First-principles data

UCoH (No. 63) / r²SCAN / calculated density 12.74 g/cm^3 / energy above the lowest-energy combination of other phases 216 meV/atom / atomisation energy per atom 4.23 eV/atom / density of states at the Fermi energy 0.82 per eV per atom
La2ZnSi3O10 (No. 2) / r²SCAN / calculated density 5.22 g/cm^3 / energy above the lowest-energy combination of other phases 92 meV/atom / atomisation energy per atom 6.32 eV/atom
Cs2AgPS4 (No. 11) / r²SCAN+rVV10 / calculated density 3.65 g/cm^3 / atomisation energy per atom 3.49 eV/atom
Cd2P3I (No. 15) / r²SCAN+D4 / calculated density 5.16 g/cm^3 / energy above the lowest-energy combination of other phases -7 meV/atom
CsYHgSe3 (No. 63) / r²SCAN+rVV10 / calculated density 5.91 g/cm^3 / energy above the lowest-energy combination of other phases -12 meV/atom / atomisation energy per atom 3.79 eV/atom; vs observed: density = 5.954 g/cm³ (orthorhombic, calculated from X-ray cell)
Sb2O3 (No. 11) / r²SCAN+rVV10 / calculated density 5.44 g/cm^3 / atomisation energy per atom 4.24 eV/atom; vs observed: Sb2O3 (phase not stated): cohesive energy = 4.14 eV per atom (heats of formation); Sb2O3 (valentinite, Pccn): density = 5780 kg/m³ (293 K)
Cd2NF (No. 141) / r²SCAN+rVV10 / calculated density 7.51 g/cm^3 / energy above the lowest-energy combination of other phases 237 meV/atom / atomisation energy per atom 2.81 eV/atom / density of states at the Fermi energy 0.05 per eV per atom
L12 Pd3Sn (No. 221) / GGA-PBEsol / calculated density 11.59 g/cm^3 / average distance from each atom to its closest neighbor 2.810 angstrom / lattice parameter along the a axis 3.974 angstrom / avg. NN distance at the Sn site (12 neighbors) 2.810 angstrom; vs observed: a = 3.978 Å (296 K, powder XRD)
Gd2Mg3Tl3 (Fmmm) / DFT-LDA / calculated density 8.82 g/cm^3 / density of states at the Fermi energy 0.55 per eV per atom
LiScS2 (No. 166) / r²SCAN+rVV10 / calculated density 2.72 g/cm^3 / energy above the lowest-energy combination of other phases -90 meV/atom / atomisation energy per atom 5.04 eV/atom
Ni2MnS3 (No. 194) / r²SCAN+rVV10 / calculated density 5.04 g/cm^3 / energy above the lowest-energy combination of other phases -17 meV/atom / atomisation energy per atom 4.46 eV/atom
MgBe13 (No. 226) / r²SCAN+rVV10 / calculated density 1.84 g/cm^3 / energy above the lowest-energy combination of other phases 2 meV/atom / atomisation energy per atom 3.74 eV/atom / density of states at the Fermi energy 0.10 per eV per atom; vs observed: density = 1.788 g/cm³ (X-ray density)